We ran DFT-r2SCAN on Cu₃TiTe₂Se₂ [Cmm2, no. 35] and found that its computed band gap including spin-orbit coupling is 0.00 eV.
We ran DFT-r2SCAN on V₂FePt [P4/mmm, no. 123] and found that its computed band gap including spin-orbit coupling is 0.00 eV.
We ran DFT-r2SCAN on Sc₃OsC₄ [Immm, no. 71] and found that its computed band gap including spin-orbit coupling is 0.00 eV.
When Zr₄SiTe₅ [C2/m, no. 12] is calculated with DFT-HSE06, the computed band gap including spin-orbit coupling is 0.00 eV.
When HfTi₄Rh [C2/m, no. 12] is calculated with DFT-r2SCAN, the computed band gap including spin-orbit coupling is 0.00 eV.
When ScMgSn [P4/nmm, no. 129] is calculated with DFT-r2SCAN, the computed band gap including spin-orbit coupling is 0.00 eV.
We ran DFT-HSE06 on a random mixed crystal of HgTe₁₋ₓSₓ (x = 0.629) [F4̄3m, no. 216] and found that its computed band gap including spin-orbit coupling is 0.00 eV and its computed bowing parameter b of the energy gap is 0.36 eV.
When Ca₂Ni₃PtSb₄ [P4̄m2, no. 115] is calculated with DFT-r2SCAN, the computed band gap including spin-orbit coupling is 0.00 eV.
We ran DFT-r2SCAN on Ti4WRu5 [P4/mmm] and found that its computed band gap including spin-orbit coupling is 0.00 eV.
When AgZnSb [C2/m, no. 12] is calculated with DFT-HSE06, the computed band gap including spin-orbit coupling is 0.00 eV.
We ran DFT-HSE06 on Rb₃Cu₂AuCl₈ [P3̄m1, no. 164] and found that its computed band gap including spin-orbit coupling is 0.00 eV.
When tungsten diboride [R3̄m, no. 166] is calculated with DFT-r2SCAN, the computed band gap including spin-orbit coupling is 0.00 eV. As measured, WB2 (P63/mmc) has a band gap of 0 eV (metallic, no gap).
When BaAuGe [P-6m2] is calculated with DFT-r2SCAN, the computed band gap including spin-orbit coupling is 0.00 eV.
We ran DFT-r2SCAN on Sr₆Al₂Bi [Immm, no. 71] and found that its computed band gap including spin-orbit coupling is 0.00 eV.
We ran DFT-r2SCAN on PaTcSiH₂ [Cmcm, no. 63] and found that its computed band gap including spin-orbit coupling is 0.00 eV.
We ran DFT-HSE06 on Na₃LiTl₄Br₈ [R3̄m, no. 166] and found that its computed band gap including spin-orbit coupling is 3.00 eV.